Zr
First ionisation energy: 6.63 eV

Sn
First ionisation energy: 7.34 eV

Ba
First ionisation energy: 5.21 eV

Es
First ionisation energy: 6.37 eV

Xe
First ionisation energy: 12.13 eV

Np
First ionisation energy: 6.27 eV

H
First ionisation energy: 13.60 eV

Be
First ionisation energy: 9.32 eV

Bi
First ionisation energy: 7.29 eV

Tb
First ionisation energy: 5.86 eV